{"compound": "Ni2MnGa", "space_group": "Fm-3m", "system": "(110) surface, ending in Ni2MnGa over Ni2MnGa", "method": "r2SCAN", "tensile surface stress averaged over directions [N/m]": 2.9}
{"compound": "tetragonal Al4AgPd3Y2", "space_group": "P-4m2", "method": "r2SCAN", "field gradient Vzz (Y) [×10²¹ V/m²]": 4.02, "field gradient's asymmetry (Y)": 0.09}
{"compound": "triclinic SrMn2P4O14", "space_group": "P-1", "system": "for T = 600 K", "method": "r²SCAN+U", "median free path (heat carriers) [nm]": 3.5, "median speed (heat carriers) [km/s]": 2.8, "median lifetime (heat carriers) [ps]": 1.4}
{"compound": "orthorhombic CuBiTe2", "space_group": "Pnma", "method": "r²SCAN+D4", "formation energy [eV per atom]": -0.14, "lab value": "CuBiTe2 (phase not stated): formation enthalpy -61.3 kJ/mol (298 K, EMF)"}
{"compound": "tetragonal Nb2ZrYGe2", "space_group": "P4mm", "method": "r2SCAN", "density of states within about 0.2 eV of the Fermi level [states/eV per atom]": 0.675, "Drude plasma energy (mean over directions) [eV]": 3.486, "Drude plasma energy (in the basal plane) [eV]": 3.662, "Drude plasma energy (along c) [eV]": 3.107, "resistivity times mean free path, ρλ (mean over directions) [10⁻¹⁶ Ω m²]": 16.12, "resistivity times mean free path, ρλ (in the basal plane) [10⁻¹⁶ Ω m²]": 14.72}
{"compound": "tetragonal GaCo2Y3", "space_group": "P4/mmm", "method": "SevenNet-l3i5 (machine-learned potential)", "remark": "without LO-TO splitting", "highest zone-center phonon [cm⁻¹]": 189}
{"compound": "trigonal SnMn2CsBr8", "space_group": "P-3", "method": "r²SCAN+U+rVV10 shifted to the HSE06 gap", "refractive index at 589 nm (across c)": 2.20, "refractive index at 589 nm (along c)": 1.72}
{"compound": "MgNiAl4", "space_group": "Pmma", "method": "r2SCAN", "electrons per atom (filled shells, Ni 3d)": 8.9, "band centre from the Fermi level (filled shells, Ni 3d) [eV]": -2.96, "electrons per atom (filled shells, Al 3p)": 2.4, "band centre from the Fermi level (filled shells, Al 3p) [eV]": -4.04}
{"compound": "hexagonal Zr2CuN3", "space_group": "P63/mmc", "method": "r2SCAN", "magnetic moment [μB per atom]": 0.00}
{"compound": "perovskite NaSbO3", "system": "temperature: 300, mass of: Na, mass: 87.6", "method": "Boltzmann equation in r²SCAN, with Na's mass set to 87.6", "share of the lattice thermal conductivity that is tunnelling between modes at 300 K by the Boltzmann equation in r2SCAN, with one element's mass changed [%]": 5.95, "share of the heat-carrying phonons' scattering that is by four-phonon collisions at 300 K by the Boltzmann equation in r2SCAN, with one element's mass changed [%]": 10.8, "free path beyond which half of the heat is carried at 300 K by the Boltzmann equation in r2SCAN, with one element's mass changed [nm]": 35.3, "lattice thermal conductivity along a at 300 K by the Boltzmann equation in r2SCAN, with one element's mass changed [W/(m K)]": 7.43, "lattice thermal conductivity along b at 300 K by the Boltzmann equation in r2SCAN, with one element's mass changed [W/(m K)]": 6.55, "lattice thermal conductivity along c at 300 K by the Boltzmann equation in r2SCAN, with one element's mass changed [W/(m K)]": 6.80}
{"compound": "monoclinic NH4Ho(SO4)2·H2O", "space_group": "P21/c", "method": "r2SCAN", "remark": "4f levels left out", "computed least direct gap [eV]": 6.39}
{"compound": "Ga5P4Sb", "space_group": "R3m", "system": "at 3 GPa", "method": "HSE06", "volume [Å³ per atom]": 21.2}
{"compound": "Pm-3m Ti3AlC(100) on Pm-3m NbRh3(100)", "method": "r²SCAN+rVV10", "work of separation [J/m²]": 4.69, "shortest distance across [Å]": 2.02, "contact potential [eV]": -0.299}
{"compound": "rhombohedral Ti3CrCu2S8", "space_group": "R-3m", "method": "r2SCAN", "magnetisation [T]": 0.033, "spin polarisation at Fermi level [%]": 40}
{"compound": "MoO2(100) [P42/mnm]/MgPdF6(01-12) [R-3] interface", "method": "r²SCAN+rVV10", "shortest distance across [Å]": 1.86, "interface dipole [eV]": -1.67}
{"compound": "FeZn6", "space_group": "Fm-3m", "system": "+2% biaxial strain in the (111) plane", "method": "r2SCAN", "computed band gap [eV]": 0.00}
{"compound": "tetragonal Rh2NiCr", "space_group": "P4/mmm", "method": "r2SCAN", "density [g/cm³]": 10.22, "energy above competing phases [meV/atom]": 28, "cohesive energy [eV/atom]": 4.84, "states at Fermi level [per eV per atom]": 0.96}
{"compound": "cubic AuAg3SeS", "space_group": "I213", "system": "silver-site cobalt (Co_Ag), 12b (0.37 0 0.25), allowed μi giving the lowest defect E_form", "method": "r²SCAN with HSE06 band edges", "remark": "further charges may be stable", "formation energy with Fermi level in mid gap [eV]": 1.09}
{"compound": "NbIr4Zn3", "space_group": "P4/mmm", "method": "r2SCAN", "nearest neighbours (Ir–Zn) [Å]": 2.62, "nearest neighbours (Nb–Ir) [Å]": 2.66}
{"compound": "monoclinic GaC4N2H4Cl3", "space_group": "C2/c", "method": "r²SCAN+rVV10", "rms displacement along one axis at 298 K (Ga) [Å]": 0.143, "rms displacement along one axis at 298 K (C) [Å]": 0.168, "rms displacement along one axis at 298 K (N) [Å]": 0.151, "rms displacement along one axis at 298 K (H) [Å]": 0.239, "rms displacement along one axis at 298 K (Cl) [Å]": 0.180}
{"compound": "Co5Hg", "space_group": "Cmmm", "method": "PBEsol+DMFT", "largest lasting moment of a d shell in the paramagnet [μB]": 1.224, "largest instantaneous moment of a d shell [μB]": 1.690, "mass enhancement of the quasiparticles": 2.903}
{"compound": "ErNi4Ir", "space_group": "P6/mmm", "method": "r2SCAN", "remark": "4f moments left out; the magnetic order is undecided", "magnetic moment [μB per atom]": 0.00}
{"compound": "1T-VTe2", "system": "(0001) in-plane biaxial strain of -1.5%", "method": "LDA", "remark": "doubtful", "energy relative to the unstrained cell [meV/atom]": 3.904, "mean in-plane stress, positive in tension [GPa]": -1.438}
{"compound": "triclinic Ta2Sb4O11", "space_group": "P-1", "method": "r2SCAN", "shear modulus [GPa]": 39, "Young's modulus [GPa]": 95}
{"compound": "orthorhombic In3Mg2Li", "space_group": "Cmmm", "method": "r2SCAN", "states at the Fermi level per eV per atom of its element (In 5s)": 0.099, "states at the Fermi level per eV per atom of its element (In 5p)": 0.43}
{"compound": "monoclinic GaInPtSe5", "space_group": "C2/c", "system": "ISPIN = 1", "method": "r²SCAN+rVV10", "volume [Å³ per atom]": 23.2}
{"compound": "monoclinic MnF3", "space_group": "C2/c", "method": "HSE06+D3", "volume [Å³ per atom]": 12.6, "lab value": "volume 12.55 Å³/atom (diffraction)"}
{"compound": "tetragonal CuNiTaSi2", "space_group": "I-4m2", "method": "SG4", "remark": "without LO-TO splitting", "highest zone-center phonon [cm⁻¹]": 579}
{"compound": "orthorhombic RhCmO3", "space_group": "Pnma", "method": "r2SCAN", "field gradient Vzz (Rh) [×10²¹ V/m²]": -3.06, "field gradient's asymmetry (Rh)": 0.60}
{"compound": "RhCo2Ni2Al5", "space_group": "P4/mmm", "method": "HSE06", "computed band gap [eV]": 0.00}
{"compound": "triclinic C5H13N3O3", "space_group": "P-1", "method": "r²SCAN+rVV10", "electron mass (at 14° from a) [m_e]": 16, "electron mass (at 21° from [01−1]) [m_e]": 24}
{"compound": "amorphous B0.59N0.41 (3.486 g/cm3)", "method": "r²SCAN+rVV10", "remark": "a learned potential made the glass; the glass is under strong stress", "electronic dielectric constant": 7.13, "static dielectric constant": 11.4}